Task: estimate the r2SCAN+U fit to orders result for tetragonal Co2O(PO4) (P4122, #91) (transition: Néel).
Answer: Néel temperature in the mean-field approximation from a fit to the energies of magnetic configurations 565 K, Weiss temperature θ from a fit to spin-configuration energies -396 K, magnon bandwidth from energy mapping 94 meV and magnon velocity from energy mapping 26.0 km/s

Q: What does r2SCAN meta-GGA give for B2 MgY (Pm-3m) (+0.8% uniaxial strain along [110])?
A: The atomic volume is 28 Å3/atom.
Measurements on unstrained MgY (Pm-3m) find a volume of 27.20 Å³/atom (diffraction).

Task: estimate the r2SCAN meta-GGA result for Pt2Be (Pnma).
Answer: density 17.20 g cm⁻³, energy relative to the most stable decomposition products 73 meV per atom, cohesive energy 5.57 eV per atom and electronic DOS g(EF) 0.59 per eV per atom

Task: estimate the LDA (VWN) result for cubic potassium tantalum oxide (KTaO3) (Pm-3m, #221) (-2% biaxial strain in the (001) plane).
Answer: calculated Eg 2.1 eV
In the lab, unstrained KTaO3 (perovskite, Pm-3m) shows a band gap of 3.5 eV.

Q: What does GGA-PBEsol give for cubic Sc-Ni-Sn compound ScNi2Sn (Fm-3m, #225) (on the lattice of ScPd2Sn)?
A: The net spin moment is 0.0 Bohr magnetons per atom.

Q: What does r2SCANh give for tetragonal indium aluminum phosphide (InAl4P5) (I-4, #82)?
A: The calculated direct band gap is 2.89 eV, the density is 2.94 g cm⁻³ and the energy relative to the most stable decomposition products is 2 meV per atom.

Q: What does r2SCAN meta-GGA give for Tl2O3 (Pbcn)?
A: The density is 10.83 g cm⁻³, the energy relative to the most stable decomposition products is 29 meV per atom, the cohesive energy is 3.29 eV per atom and the electronic DOS g(EF) is 0.06 per eV per atom.
Experiment gives Tl2O3 (Ia-3) a cohesive energy of 3.12 eV per atom (heats of formation). Experiment gives Tl2O3 (cubic, Ia-3) a density of 10 g/cm³ (293 K).

Q: What does r2SCAN meta-GGA give for orthorhombic Ca-Pt-Zn compound CaPtZn2 (Cmcm, #63)?
A: The atomic volume is 19 Å3/atom.

Q: What does PET-OMAD-S (machine-learned potential) give for cubic scandium indium tin carbide (Sc6InSnC2) (Fm-3m, #225)?
A: The G_VRH is 85.94 GPa, the Young's modulus E in the Hill approximation is 201.2 GPa, the highest zone-center phonon frequency of the computed cell is 546.2 1/cm, the ΔE_mix vs. Pm-3m Sc3InC and Pm-3m Sc3SnC is -14.12 meV per atom, the VRH Poisson's ratio is 0.170 and the aggregate compressional wave velocity VP is 6.688 km/s.

Task: estimate the GGA-PBE result for LaZrSn (I4/mmm).
Answer: net spin moment 0.3 Bohr magnetons per atom

Q: What does r2SCAN meta-GGA give for tetragonal copper gallium aluminum selenide (Cu2GaAlSe4) (I-42m, #121)?
A: The net spin moment is 0.0 Bohr magnetons per atom.

Task: estimate the r2SCAN+rVV10 result for hexagonal LiY3SiS7 (P63, #173).
Answer: min ω_opt(Γ) 63 1/cm, highest zone-centre vibrational frequency including the LO shift 578 1/cm and mean wavenumber of the polar vibrational modes 150 1/cm

Q: What does r2SCAN meta-GGA give for hexagonal titanium chromium arsenide (TiCrAs) (P-62m, #189)?
A: The atomic volume is 15 Å3/atom.

Task: estimate the GGA-PBE result for B2 ScAg (+1% uniaxial strain along [001]).
Answer: ρλ perpendicular to the c-axis 10.85 10⁻¹⁶ Ω m², ρλ figure of merit for c-axis transport 10.37 10⁻¹⁶ Ω m², total energy per atom referenced to zero strain 0.068 meV per atom and uniaxial stress (tension positive) 0.251 GPa

Task: estimate the r2SCAN meta-GGA result for Ba6PdPt (P312).
Answer: total solar absorptance of a smooth, flat surface 47 %, plasmonic quality factor −ε1/ε2 at 633 nm 0.71, 633 nm reflectivity 59 % and daylight transmittance at a film thickness of 10 nm 55 %

Q: What does r2SCAN meta-GGA give for Ir3Pt2Cu3 (P-6m2)?
A: The shear modulus G is 108 GPa and the modulus of elasticity is 285 GPa.